First-principles data

When ReTi2 (I4/mmm, #139) is calculated with DFT-r2SCAN, the compression modulus is 166 GPa.
When NbHf2Sb (P4/mmm, #123) is calculated with DFT-r2SCAN, the compression modulus is 134 GPa.
When rubidium dimolybdate (Rb2Mo2O7) (P-3m1, #164) is calculated with DFT-r2SCAN, the compression modulus is 17 GPa.
We ran DFT-r2SCAN on CoBiSe (P213, #198) and found that its compression modulus is 101 GPa.
When CuAu-I-type platinum manganese is calculated with DFT-r2SCAN, the compression modulus is 182 GPa.
When HgMg4STe4 (R3m, #160) is calculated with PET-OMAD-S (machine-learned potential), the compression modulus is 39 GPa.
When Ga2Al2Co2Mn (P4mm, #99) (1/1 superlattice) is calculated with PET-OMat-S (machine-learned potential), the compression modulus is 135 GPa.
When Pt3TaLa2Si4 (P-4m2, #115) is calculated with DFT-r2SCAN, the compression modulus is 148 GPa.
We ran DFT-r2SCAN on CuYSrSi3 (Fmmm, #69) and found that its compression modulus is 84 GPa.
We ran r2SCAN+rVV10 on C8H8N2O3 (P-1) and found that its compression modulus is 17 GPa.
When C15 Al2Ca (Fd-3m, #227) (at the r2SCAN geometry) is calculated with RPA, the compression modulus is 60 GPa. Experimentally, it has a bulk modulus of 47 GPa.
We ran r2SCAN+U on CaMn3P4O14 (P21/c, #14) and found that its compression modulus is 91 GPa.
We ran DFT-PBEsol on RhCoF6 (R-3, #148) and found that its compression modulus is 42 GPa.
When Ga2Ti3 (P4/mbm, #127) is calculated with PET-OMAD-S (machine-learned potential), the compression modulus is 119 GPa.
When C14H14O2S2 (P-1) is calculated with r2SCAN+rVV10, the compression modulus is 12 GPa.
When Ga5Zn2Sr (Immm, #71) is calculated with DFT-r2SCAN, the compression modulus is 60 GPa.
We ran DFT-r2SCAN on Ti4InSnC2 (P-6m2) and found that its compression modulus is 142 GPa.
When Ru3Ti2As2 (R3m, #160) is calculated with DFT-r2SCAN, the compression modulus is 208 GPa.
We ran DFT-r2SCAN on Cu15Ge4 (I-43d, #220) and found that its compression modulus is 147 GPa.
We ran r2SCAN+rVV10 on C13H12N4O (P21) and found that its compression modulus is 12 GPa.
When SnAgBa (P-6m2, #187) is calculated with SevenNet-0 (machine-learned potential) (remark: doubtful: it relaxed to a cell whose proportions differ from the given one's by over 8%), the compression modulus is 33 GPa.
When ScRuC2 (P4/nmm) (on the lattice of ScFeC2) is calculated with DFT-r2SCAN, the compression modulus is 337 GPa.
We ran MACE-MPA-0 (machine-learned potential) on Ni3Ti2 (C2/m, #12) and found that its compression modulus is 141 GPa.
We ran DFT-r2SCAN on Rh3Mg2Si (Cmmm, #65) and found that its compression modulus is 161 GPa.
When CrZrSe4 (P2/m) is calculated with r2SCAN+rVV10, the compression modulus is 40 GPa.
When La6InTe5 (C2/m) is calculated with r2SCAN+rVV10, the compression modulus is 56 GPa.
When Bi2Mn2Ca (P-3m1, #164) is calculated with r2SCAN+rVV10, the compression modulus is 44 GPa. As measured, Bi2Mn2Ca (P-3m1) has a bulk modulus of 38.6 GPa (trigonal La2O3-type, single crystal, 296 K, single-crystal XRD compression curve).
We ran DFT-r2SCAN on defect chalcopyrite cadmium gallium telluride (I-4, #82) and found that its compression modulus is 30 GPa.
When ordered Hf0.5Ti0.5Mn2 (F-43m, #216) is calculated with DFT-PBEsol, the compression modulus is 216 GPa.
We ran DFT-r2SCAN on Fe2Zr2GeSi (P-6, #174) and found that its compression modulus is 140 GPa.
When HfSc5N5 (C2/m, #12) is calculated with DFT-r2SCAN, the compression modulus is 193 GPa.
When PdLaSi (P-6m2, #187) is calculated with DFT-HSE06, the compression modulus is 95 GPa.